DFT results

Cu8Se5S (F-43m) by DFT-HSE06 -> theoretical bandgap energy 0.00 eV
Sr2Ca3Ag2 (C2/m) by DFT-r2SCAN -> modulus of rigidity 8.7 GPa, Young's modulus (Y) 23.1 GPa, Poisson's ratio σ 0.33, density 3.34 g/cm^3, K 22.1 GPa, universal elastic anisotropy index 1.3
SrPtTeO6 (P312), at 300 kelvin by DFT-r2SCAN -> lattice thermal conductivity (k_L) 9.9 W/(m·K), isotopically pure lattice thermal conductivity 10 W/(m·K), polycrystalline lattice thermal conductivity (100 nm grain size) 6.5 W/(m·K), thermal diffusivity α (lattice only) 4.6 mm²/s, volumetric specific heat at constant volume 2.15 MJ/(m³ K), heat-capacity-weighted relative anharmonic linewidth (% of phonon frequency) 0.77
Cu2CdSiSe4 (Pmn21) by DFT-r2SCAN -> root-mean-square displacement of copper atoms along a at 298 K 0.134 Å, root mean square displacement (RMSD) of Cu along the crystallographic b axis at 298 K 0.141 Å, u_rms,∥c(Cu, 298 K) 0.129 Å, root-mean-square displacement of cadmium atoms along a at 298 K 0.133 Å, root mean square displacement (RMSD) of Cd along the crystallographic b axis at 298 K 0.136 Å, u_rms,∥c(Cd, 298 K) 0.125 Å
Tl3Ca2TaS6 (C2/m) by r2SCAN+rVV10 shifted to the HSE06 gap -> theoretical onset energy in excess of the band gap E_g 0.43 eV, direct-transition absorption onset at α = 10 × 10⁴ cm⁻¹ 2.21 eV, α at 589 nm (direct transitions only) 7.0 per μm, ideal solar cell efficiency η (thickness L = 0.5 μm, direct absorption) 20.1 %
Ca2Mg2Zn (C2/c) by DFT-r2SCAN -> magnitude of the Mg quadrupole coupling constant 3.37 MHz, highest zero-field quadrupole resonance frequency of the Mg nuclei 0.929 MHz, electric field gradient V_zz at Zn -2.42 ×10²¹ V/m², quadrupole asymmetry parameter for zinc 0.01, magnitude of the Zn quadrupole coupling constant 7.15 MHz, highest zero-field quadrupole resonance frequency of the Zn nuclei 2.15 MHz
CsSrCO3F (P-6m2), -1% biaxial strain in the (11-20) plane by PET-OMat-S (machine-learned potential) -> energy difference ΔE with respect to the unstrained lattice 0.897 meV atom⁻¹, mean in-plane stress σ_∥ (positive = tensile) -0.813 GPa
calcium oxalate (Pmna), electron carriers by r2SCAN + SOC -> absolute Seebeck coefficient S(T = 600 K) at doping level N = 1e+18 cm⁻³ -779 uV/K, absolute Seebeck coefficient S(T = 600 K) at doping level N = 1e+19 cm⁻³ -580 uV/K, absolute Seebeck coefficient S(T = 600 K) at doping level N = 1e+20 cm⁻³ -382 uV/K, absolute Seebeck coefficient S(T = 600 K) at doping level N = 1e+21 cm⁻³ -180 uV/K
alpha-calcium tetraborate by PET-MAD (a learned potential that was trained on r2SCAN), at its own relaxed structure and not DFT's -> volume per atom 9.9 Å³ per atom
Hf2Si3 (P2/m) by DFT-r2SCAN -> volume per atom 17.8 Å³ per atom
Li2BeF4 (R-3) by DFT-HSE06 -> theoretical minimum direct energy gap 10.10 eV
LiRaLaS3 (Pnma) by r2SCAN+rVV10 -> theoretical minimum direct energy gap 2.53 eV, theoretical energy gap including spin-orbit interaction 2.48 eV
Pt5Ga (Cmmm) by DFT-r2SCAN -> average imaginary part of the interband relative permittivity (800–2500 nm) 55
Ti3Ga2 (P4/mbm) by DFT-r2SCAN -> logarithmic volume derivative of the magnetic moment 1.42, K 121 GPa
Bi2GeS4 (Pnma) by r2SCAN+rVV10 -> elastic stiffness constant C11 35.9 GPa, elastic stiffness constant C12 23.2 GPa, elastic stiffness constant C13 3.3 GPa, elastic stiffness constant C22 86.5 GPa, elastic stiffness constant C23 27.4 GPa, elastic stiffness constant C33 44.3 GPa
Cd3Bi2Br2 (P-1) by r2SCAN+rVV10 -> magnitude of the Br quadrupole coupling constant 143 MHz, highest zero-field quadrupole resonance frequency of the Br nuclei 73.9 MHz
La3Pd4Ga4 (Immm) by optB88-vdW (remark: doubtful: it includes the strain energy of another functional's geometry) -> E_form -0.80 eV atom⁻¹
ZrTiC2 (R-3m) by DFT-r2SCAN -> density 5.83 g/cm^3, signed distance to the hull of all other phases (positive above) 64 meV atom⁻¹, E_coh per atom 7.33 eV atom⁻¹, total DOS at the Fermi energy 0.13 per eV per atom
pyrochlore ytterbium titanate by DFT-PBE -> bulk modulus 173 GPa [experiment: bulk modulus 219 GPa (high-pressure X-ray diffraction)]
CaAg4(110) surface (I4/m), outermost layer Ag, subsurface Ag and Ca by DFT-r2SCAN -> direction-averaged surface stress (tensile positive) -0.1 N/m
Fm-3m Ag(110)/R3c BiFeO3(11-20) by r2SCAN+rVV10 -> d_min (film–substrate) 2.27 Å
Mg4RhCd2Ag (R-3m) by SevenNet-0 (machine-learned potential) -> volume per atom 18.8 Å³ per atom
Bi2VAsO8 (I-4) by DFT-HSE06 -> theoretical bandgap energy 3.63 eV
KLaO2 (R-3m) by DFT-r2SCAN -> E_form -2.87 eV atom⁻¹
LaNiO2 (P4/mmm) by DFT-r2SCAN -> Ni spin moment 0.98 μ_B
Bi3GaTe6 (C2/m) by r2SCAN+rVV10 -> density 7.02 g/cm^3, signed distance to the hull of all other phases (positive above) 15 meV atom⁻¹, E_coh per atom 2.85 eV atom⁻¹, total DOS at the Fermi energy 0.05 per eV per atom
Zr4Zn3 (P6/mmm) by DFT-r2SCAN -> average partial charge on zirconium by Bader partitioning 0.64 e, average partial charge on zinc by Bader partitioning -0.85 e
NiAs-type barium oxide (P63/mmc), strontium-on-barium substitution by r2SCAN with HSE06 band edges -> (0/+) charge transition level above the VBM 0.38 eV, (0/+) charge transition level below the CBM 3.43 eV
Bi2Te2Se (Cm) by optB86b-vdW -> volume per atom 33.2 Å³ per atom
Sr4SiAs4 (P-43n) by r2SCAN+rVV10 -> E_above_hull 0.0 meV atom⁻¹, E_coh per atom 4.00 eV atom⁻¹, density 4.39 g/cm^3
calcium titanium sulfide (Pnma), electron carriers by HSE06 + SOC -> absolute Seebeck coefficient S(T = 900 K) at doping level N = 1e+18 cm⁻³ -629 uV/K, absolute Seebeck coefficient S(T = 900 K) at doping level N = 1e+19 cm⁻³ -505 uV/K, absolute Seebeck coefficient S(T = 900 K) at doping level N = 1e+20 cm⁻³ -309 uV/K, absolute Seebeck coefficient S(T = 900 K) at doping level N = 1e+21 cm⁻³ -125 uV/K
PuRuB4 (Cmmm), +3% axial strain in the [010] direction by PET-OMat-S (machine-learned potential) (remark: not the ground state) -> energy difference ΔE with respect to the unstrained lattice 11.10 meV atom⁻¹, uniaxial stress σ (positive in tension) 11.48 GPa